Within SevenNet-0+D3(BJ) (machine-learned potential), In2AlN2As (space group Cm) is found to have a volume of 17.6 Å³ per atom.
mercury indium selenide (space group C2/m) was studied in HSE06+D3, where its volume equals 26.8 Å³ per atom. In experiments on HgIn2Se4 (I-4), the volume is 28.00 Å³/atom (diffraction).
BeCd3Te4 (space group P-43m) was studied in DFT (PBEsol), where its bulk modulus B equals 45 GPa.
A 2D sheet of InTaS2Se2 was studied in DFT (r2SCAN), where its theoretical E_gap equals 0.63 eV.
Within r2SCAN+rVV10, TlRh2SbO6 (space group P63/m) is found to have a volume of 16.0 Å³ per atom.
InAlP2 (space group P-4m2) ((100) biaxial strain, ε = +2.4%) was studied in DFT (PBEsol), where its bulk modulus B equals 66 GPa.
Within DFT (PBEsol), A15 Nb3Si (space group Pm-3n) is found to have a density ρ of 7.869 g/cm^3, a mean nearest-neighbor separation of 2.604 Å, a cell parameter a of 5.059 Å and a mean bond length between the Nb site and its 14 nearest neighbours of 2.940 Å. Experimentally, it has a = 5.091 Å (X-ray diffraction). Experimentally, Nb3Si (Ti3P type, P42/n) has a density of 7.52 g/cm³ (from lattice parameters).
K2CuAs (space group Cmcm) was studied in hybrid DFT (HSE06), where its heat of formation equals -0.43 eV/atom.